Calculated properties

When BaNb2O3(PO4)2 (R-3m) is measured, the band gap is 3.55 eV (powder, UV/Vis spectroscopy).
Task: estimate the DFT-HSE06 result for BaNb$_{2}$O$_{3}$(PO$_{4}$)$_{2}$ (R$\bar{3}$c).
Answer: calculated VBM–CBM gap 4.17 eV

Q: What does DFT-r2SCAN give for LaZnGe (P$\bar{6}$m2)?
A: The calculated VBM–CBM gap is 0.00 eV.

Task: estimate the DD-RSH-CAM with spin-orbit coupling result for MgGe$_{2}$O$_{5}$ (Pbam).
Answer: calculated VBM–CBM gap 6.50 eV

Task: estimate the vdW-DF-cx result for Ga$_{2}$B$_{2}$P$_{3}$Sb (R3m) (+3% biaxial strain parallel to (0001)).
Answer: calculated VBM–CBM gap 0.31 eV

Q: What does HSE12s give for Li2CaOSe (P4/mmm)?
A: The calculated VBM–CBM gap is 3.79 eV.

Task: estimate the DFT-HSE06 result for Sn$_{2}$TaS$_{2}$ (P6$_{3}$/mmc).
Answer: calculated VBM–CBM gap 0.00 eV

Task: estimate the r2SCAN+U+rVV10 result for monoclinic AgMnBr3 (No. 12).
Answer: calculated VBM–CBM gap 2.73 eV

Task: estimate the DFT-HSE06 result for Li$_{7}$FeTa$_{8}$O$_{24}$ (P1).
Answer: calculated VBM–CBM gap 1.03 eV